Computed values

C40 WSi2 was studied in Boltzmann equation in r²SCAN, where its fraction of the phonon thermal conductivity carried by interband tunneling at 300 K (r2SCAN BTE) equals 1.54 %, its ratio of maximum to minimum directional lattice thermal conductivity at 300 K from the Boltzmann transport equation with the r2SCAN functional equals 1.42, its lattice thermal conductivity along the least conductive direction at 300 K (BTE, r2SCAN) equals 12.61 W/m-K, its mean phonon Γ/ω at 300 K (r2SCAN BTE) equals 0.72 % and its average lattice thermal conductivity at 300 K (r2SCAN) equals 14.4 W/m-K. Measurements on WSi2 (I4/mmm) find a thermal conductivity of 47.7 W/(m K) (293 K).

BaSb2O6 (space group P-31m, No. 162) was studied in Boltzmann equation in r²SCAN, where its fraction of the phonon thermal conductivity carried by interband tunneling at 300 K (r2SCAN BTE) equals 2.26 %, its ratio of maximum to minimum directional lattice thermal conductivity at 300 K from the Boltzmann transport equation with the r2SCAN functional equals 2.61, its smallest principal value of the lattice thermal conductivity tensor at 300 K calculated with the r²SCAN functional equals 4.03 W/m-K, its mean phonon Γ/ω at 300 K (r2SCAN BTE) equals 0.93 % and its mean κ_lat at T = 300 K obtained by solving the phonon Boltzmann equation with r2SCAN force constants equals 8.37 W/m-K.

Within Boltzmann equation in r²SCAN+rVV10, 2H-SnS2 is found to have a fraction of the phonon thermal conductivity carried by interband tunneling at 300 K (r2SCAN BTE) of 0.75 %, a ratio of maximum to minimum directional lattice thermal conductivity at 300 K from the Boltzmann transport equation with the r2SCAN functional of 6.95, a lattice thermal conductivity along the least conductive direction at 300 K (BTE, r2SCAN) of 2.32 W/m-K, a mean phonon Γ/ω at 300 K (r2SCAN BTE) of 1.90 % and a mean κ_lat at T = 300 K obtained by solving the phonon Boltzmann equation with r2SCAN force constants of 11.54 W/m-K. As measured, SnS2 (P-3m1) has a thermal conductivity of 3.45 W/(m K) (nanostructure, 16 nm, in the basal plane, 295 K, microfabricated thermoelectric measurement platform).

Within Boltzmann equation in r²SCAN+rVV10, EuCd2I6 (space group R-3m) is found to have a fraction of the phonon thermal conductivity carried by interband tunneling at 300 K (r2SCAN BTE) of 11.50 % and a mean phonon Γ/ω at 300 K (r2SCAN BTE) of 6.38 %.

Ca2SiO4 (space group Imma, No. 74) was studied in Boltzmann equation in r²SCAN, where its fraction of the phonon thermal conductivity carried by interband tunneling at 300 K (r2SCAN BTE) equals 10.77 %, its ratio of maximum to minimum directional lattice thermal conductivity at 300 K from the Boltzmann transport equation with the r2SCAN functional equals 1.51, its lattice thermal conductivity along the least conductive direction at 300 K (BTE, r2SCAN) equals 5.19 W/m-K, its mean phonon Γ/ω at 300 K (r2SCAN BTE) equals 1.70 % and its average lattice thermal conductivity at 300 K (r2SCAN) equals 6.3 W/m-K.

MgZnSe2 (space group P-4m2, No. 115) was studied in Boltzmann equation in r²SCAN+rVV10, where its fraction of the phonon thermal conductivity carried by interband tunneling at 300 K (r2SCAN BTE) equals 0.45 %, its ratio of maximum to minimum directional lattice thermal conductivity at 300 K from the Boltzmann transport equation with the r2SCAN functional equals 1.14, its lattice thermal conductivity along the least conductive direction at 300 K (BTE, r2SCAN) equals 13.97 W/m-K, its mean phonon Γ/ω at 300 K (r2SCAN BTE) equals 0.74 % and its mean κ_lat at T = 300 K obtained by solving the phonon Boltzmann equation with r2SCAN force constants equals 15.25 W/m-K.

Within Boltzmann equation in r²SCAN+rVV10, Mg2TeSe (space group R3m) is found to have a fraction of the phonon thermal conductivity carried by interband tunneling at 300 K (r2SCAN BTE) of 1.00 %, a ratio of maximum to minimum directional lattice thermal conductivity at 300 K from the Boltzmann transport equation with the r2SCAN functional of 1.26, a lattice thermal conductivity along the least conductive direction at 300 K (BTE, r2SCAN) of 10.39 W/m-K, a mean phonon Γ/ω at 300 K (r2SCAN BTE) of 0.80 % and a direction-averaged lattice thermal conductivity κ_L at 300 K from dispersion-corrected r2SCAN of 12.2 W/m-K.

Within Boltzmann equation in r²SCAN+rVV10, Na2Sn4O9 (space group P-3c1) is found to have a fraction of the phonon thermal conductivity carried by interband tunneling at 300 K (r2SCAN BTE) of 4.47 %, a ratio of maximum to minimum directional lattice thermal conductivity at 300 K from the Boltzmann transport equation with the r2SCAN functional of 1.03, a lattice thermal conductivity along the least conductive direction at 300 K (BTE, r2SCAN) of 9.44 W/m-K, a mean phonon Γ/ω at 300 K (r2SCAN BTE) of 1.56 % and a direction-averaged lattice thermal conductivity κ_L at 300 K from dispersion-corrected r2SCAN of 9.64 W/m-K.

LiTiPtIn (space group F-43m, No. 216) was studied in Boltzmann equation in r²SCAN, where its fraction of the phonon thermal conductivity carried by interband tunneling at 300 K (r2SCAN BTE) equals 7.77 % and its mean phonon Γ/ω at 300 K (r2SCAN BTE) equals 2.85 %.

BiTaO4 (space group P-1, No. 2) was studied in Boltzmann equation in r²SCAN, where its fraction of the phonon thermal conductivity carried by interband tunneling at 300 K (r2SCAN BTE) equals 31.28 %, its ratio of maximum to minimum directional lattice thermal conductivity at 300 K from the Boltzmann transport equation with the r2SCAN functional equals 1.34, its smallest principal value of the lattice thermal conductivity tensor at 300 K calculated with the r²SCAN functional equals 1.79 W/m-K, its mean phonon Γ/ω at 300 K (r2SCAN BTE) equals 4.00 % and its mean κ_lat at T = 300 K obtained by solving the phonon Boltzmann equation with r2SCAN force constants equals 2.07 W/m-K.

double perovskite Ba2ScTaO6 (space group Fm-3m) was studied in Boltzmann equation in r²SCAN, where its fraction of the phonon thermal conductivity carried by interband tunneling at 300 K (r2SCAN BTE) equals 4.90 %, its ratio of maximum to minimum directional lattice thermal conductivity at 300 K from the Boltzmann transport equation with the r2SCAN functional equals 1.00, its smallest principal value of the lattice thermal conductivity tensor at 300 K calculated with the r²SCAN functional equals 7.50 W/m-K, its mean phonon Γ/ω at 300 K (r2SCAN BTE) equals 1.79 % and its mean κ_lat at T = 300 K obtained by solving the phonon Boltzmann equation with r2SCAN force constants equals 7.53 W/m-K.

Cu2HgSiSe4 (space group Pmn2_1, No. 31) was studied in Boltzmann equation in r²SCAN, where its fraction of the phonon thermal conductivity carried by interband tunneling at 300 K (r2SCAN BTE) equals 10.03 %, its ratio of maximum to minimum directional lattice thermal conductivity at 300 K from the Boltzmann transport equation with the r2SCAN functional equals 1.34, its lattice thermal conductivity along the least conductive direction at 300 K (BTE, r2SCAN) equals 1.03 W/m-K, its mean phonon Γ/ω at 300 K (r2SCAN BTE) equals 4.27 %, its mean κ_lat at T = 300 K obtained by solving the phonon Boltzmann equation with r2SCAN force constants equals 1.15 W/m-K and its average lattice thermal conductivity at 300 K for a grain size of 20 nm (r2SCAN) equals 0.47 W/m-K.

Within Boltzmann equation in r²SCAN+rVV10, CaGeTe2 (space group Pm) is found to have a fraction of the phonon thermal conductivity carried by interband tunneling at 300 K (r2SCAN BTE) of 1.45 %, a ratio of maximum to minimum directional lattice thermal conductivity at 300 K from the Boltzmann transport equation with the r2SCAN functional of 1.79, a lattice thermal conductivity along the least conductive direction at 300 K (BTE, r2SCAN) of 2.94 W/m-K, a mean phonon Γ/ω at 300 K (r2SCAN BTE) of 1.61 % and a direction-averaged lattice thermal conductivity κ_L at 300 K from dispersion-corrected r2SCAN of 3.97 W/m-K.

CdAs2 (space group I4_122, No. 98) was studied in Boltzmann equation in r²SCAN+rVV10, where its fraction of the phonon thermal conductivity carried by interband tunneling at 300 K (r2SCAN BTE) equals 2.53 %, its lattice thermal conductivity anisotropy κ_max/κ_min at 300 K (dispersion-corrected r2SCAN) equals 2, its smallest principal value of the lattice thermal conductivity tensor at 300 K from r²SCAN with van der Waals interactions equals 2.73 W/m-K, its average frequency-normalised phonon broadening at 300 K from r2SCAN including dispersion interactions equals 1.8 % and its mean κ_lat at T = 300 K obtained by solving the phonon Boltzmann equation with r2SCAN force constants equals 3.64 W/m-K.

Within Boltzmann equation in r²SCAN, Mg2CdO3 (space group P-3m1) is found to have a fraction of the phonon thermal conductivity carried by interband tunneling at 300 K (r2SCAN BTE) of 3.72 %, a ratio of maximum to minimum directional lattice thermal conductivity at 300 K from the Boltzmann transport equation with the r2SCAN functional of 1.46, a smallest principal value of the lattice thermal conductivity tensor at 300 K calculated with the r²SCAN functional of 8.01 W/m-K, a mean phonon Γ/ω at 300 K (r2SCAN BTE) of 1.87 % and a mean κ_lat at T = 300 K obtained by solving the phonon Boltzmann equation with r2SCAN force constants of 10.45 W/m-K.

Within Boltzmann equation in r²SCAN, ErBiO4 (space group P2/c, No. 13) is found to have a fraction of the phonon thermal conductivity carried by interband tunneling at 300 K (r2SCAN BTE) of 12.54 %, a ratio of maximum to minimum directional lattice thermal conductivity at 300 K from the Boltzmann transport equation with the r2SCAN functional of 1.42, a lattice thermal conductivity along the least conductive direction at 300 K (BTE, r2SCAN) of 2.41 W/m-K, a mean phonon Γ/ω at 300 K (r2SCAN BTE) of 3.63 % and an average lattice thermal conductivity at 300 K (r2SCAN) of 2.9 W/m-K.

corundum-type Tl2O3 was studied in Boltzmann equation in r²SCAN, where its fraction of the phonon thermal conductivity carried by interband tunneling at 300 K (r2SCAN BTE) equals 5.70 % and its mean phonon Γ/ω at 300 K (r2SCAN BTE) equals 3.53 %.